PET-MAD-S 1.6 (machine-learned potential) gives TiSiC$_{2}$ [P3m1] (remark: without LO-TO splitting) a highest phonon wavenumber at q = 0 (without LO–TO splitting) of 790 cm-1.
r2SCAN meta-GGA gives potassium azide [P4/mmm] (remark: without LO-TO splitting) a highest phonon wavenumber at q = 0 (without LO–TO splitting) of 2155 cm-1. In the lab, KN3 (I4/mcm) shows a highest zone-centre phonon of 2030 cm⁻¹ (powder, IR spectroscopy).
PET-OMAD-S (machine-learned potential) gives omeiite (OsAs$_{2}$) [Pnnm] (remark: without LO-TO splitting) a highest phonon wavenumber at q = 0 (without LO–TO splitting) of 313 cm-1.
PET-OMAD-S (machine-learned potential) predicts that B1 strontia (at 6 GPa) (remark: without LO-TO splitting) has a highest phonon wavenumber at q = 0 (without LO–TO splitting) of 231 cm-1. When SrO (Fm-3m) at ambient pressure is measured, the highest zone-centre phonon is 227 cm⁻¹ (infrared dielectric response).
PET-MAD-S 1.6 (machine-learned potential) gives WRu$_{2}$In [Fm$\bar{3}$m] (remark: without LO-TO splitting) a highest phonon wavenumber at q = 0 (without LO–TO splitting) of 203 cm-1.
r2SCAN meta-GGA predicts that NaH$_{3}$F$_{4}$ [R32] (remark: without LO-TO splitting) has a highest phonon wavenumber at q = 0 (without LO–TO splitting) of 2931 cm-1.
r2SCAN meta-GGA predicts that Li$_{3}$Sb(BO$_{3}$)$_{2}$ [P2$_{1}$/c] (remark: without LO-TO splitting) has a highest phonon wavenumber at q = 0 (without LO–TO splitting) of 1295 cm-1.
PW91 gives CsCl-type RuSi [Pm-3m] (remark: without LO-TO splitting) a highest phonon wavenumber at q = 0 (without LO–TO splitting) of 209 cm-1.
PET-OMAD-S (machine-learned potential) predicts that In$_{2}$GaP$_{3}$ [I$\bar{4}$m2] (remark: without LO-TO splitting) has a highest phonon wavenumber at q = 0 (without LO–TO splitting) of 335 cm-1.
r2SCAN meta-GGA gives Hf$_{2}$TaNbC$_{4}$ [P4/mmm] (remark: without LO-TO splitting) a highest phonon wavenumber at q = 0 (without LO–TO splitting) of 657 cm-1.
DFT (PBEsol) gives cubic barium chloride [Fm$\bar{3}$m] (+1% uniaxial strain along [001]) (remark: without LO-TO splitting) a highest phonon wavenumber at q = 0 (without LO–TO splitting) of 164 cm-1.
DFT (PBEsol) gives CdMgSSe [P3m1] (remark: without LO-TO splitting) a highest phonon wavenumber at q = 0 (without LO–TO splitting) of 331 cm-1.
DFT (PBEsol) predicts that dolomite (CaMgC$_{2}$O$_{6}$) (-2% biaxial strain in the (0001) plane) (remark: without LO-TO splitting) has a highest phonon wavenumber at q = 0 (without LO–TO splitting) of 1456 cm-1. When unstrained CaMgC2O6 (R-3) is measured, the highest zone-centre phonon is 1441 cm⁻¹ (295 K, Raman).
r2SCAN+rVV10 predicts that Sr2CaICl5 [Pca21] (remark: without LO-TO splitting) has a highest phonon wavenumber at q = 0 (without LO–TO splitting) of 267 cm-1.
PET-OMAD-S (machine-learned potential) predicts that WAs [I41md] (remark: without LO-TO splitting) has a highest phonon wavenumber at q = 0 (without LO–TO splitting) of 274 cm-1.
r2SCAN+rVV10 gives YCuS$_{2}$ [Pnma] (remark: without LO-TO splitting) a highest phonon wavenumber at q = 0 (without LO–TO splitting) of 380 cm-1.
DFT (PBEsol) gives zinc-blende CdS [F-43m] (remark: without LO-TO splitting) a highest phonon wavenumber at q = 0 (without LO–TO splitting) of 235 cm-1. Measurements on CdS (F-43m) find a highest zone-centre phonon of 246 cm⁻¹ (film, 4.1 nm, 100 K, in situ resonant Raman).
MACE-MPA-0 (machine-learned potential) gives γ-titanium aluminide (at 15 GPa) (remark: without LO-TO splitting) a highest phonon wavenumber at q = 0 (without LO–TO splitting) of 348 cm-1.
DFT (PBEsol) predicts that niobium arsenide [I4$_{1}$md] (at 10 GPa) (remark: without LO-TO splitting) has a highest phonon wavenumber at q = 0 (without LO–TO splitting) of 300 cm-1. In experiments on NbAs (non-centrosymmetric body-centred tetragonal (NbAs type), I41md) at ambient pressure, the highest zone-centre phonon is 268.2 cm⁻¹ (single crystal, 300 K, polarized micro-Raman).
DFT (PBE) predicts that zinc(II) selenide (+0.8% biaxial strain in the (001) plane) (remark: without LO-TO splitting) has a highest phonon wavenumber at q = 0 (without LO–TO splitting) of 211 cm-1. In experiments on unstrained ZnSe (zinc blende, F-43m), the highest zone-centre phonon is 205 cm⁻¹ (powder, 300 K, Raman scattering).
DFT (PBEsol) predicts that NiCoSi$_{2}$ [P4/mmm] (on the lattice of RuCoSi2) (remark: without LO-TO splitting) has a highest phonon wavenumber at q = 0 (without LO–TO splitting) of 353 cm-1.
r2SCAN+rVV10 predicts that KLiSiF$_{6}$ [F$\bar{4}$3m] (remark: without LO-TO splitting) has a highest phonon wavenumber at q = 0 (without LO–TO splitting) of 712 cm-1.
DFT (PBE) gives β′-AgCd (at 3 GPa) (remark: without LO-TO splitting) a highest phonon wavenumber at q = 0 (without LO–TO splitting) of 146 cm-1.
PET-OMAD-S (machine-learned potential) predicts that NiCu$_{2}$Zn [P4/mmm] (remark: without LO-TO splitting) has a highest phonon wavenumber at q = 0 (without LO–TO splitting) of 259 cm-1.
SevenNet-0 (machine-learned potential) predicts that TiNi2Zr [Fm-3m] (remark: without LO-TO splitting) has a highest phonon wavenumber at q = 0 (without LO–TO splitting) of 188 cm-1.
PET-OMAD-S (machine-learned potential) predicts that Cd$_{2}$HgSe$_{3}$ [I$\bar{4}$m2] (remark: without LO-TO splitting) has a highest phonon wavenumber at q = 0 (without LO–TO splitting) of 181 cm-1.
r2SCAN+rVV10 predicts that SrMg$_{2}$Sb$_{2}$ [P$\bar{3}$m1] (remark: without LO-TO splitting) has a highest phonon wavenumber at q = 0 (without LO–TO splitting) of 246 cm-1.
r2SCAN meta-GGA gives Na$_{5}$LuW$_{4}$O$_{16}$ [I4$_{1}$/a] (remark: without LO-TO splitting) a highest phonon wavenumber at q = 0 (without LO–TO splitting) of 955 cm-1. As measured, it has a highest zone-centre phonon of 935 cm⁻¹ (powder, ATR-FTIR).
r2SCAN+rVV10 gives K$_{2}$MoSe$_{4}$ [P2$_{1}$/m] (remark: without LO-TO splitting) a highest phonon wavenumber at q = 0 (without LO–TO splitting) of 357 cm-1.
DFT (PBEsol) predicts that Ru3Rh [P-6m2] (remark: without LO-TO splitting) has a highest phonon wavenumber at q = 0 (without LO–TO splitting) of 271 cm-1.
r2SCAN meta-GGA gives HfNbC$_{2}$ [P$\bar{3}$m1] (remark: without LO-TO splitting) a highest phonon wavenumber at q = 0 (without LO–TO splitting) of 647 cm-1.
MACE-MPA-0 (machine-learned potential) gives MoRuNiAl [P4mm] (remark: without LO-TO splitting) a highest phonon wavenumber at q = 0 (without LO–TO splitting) of 257 cm-1.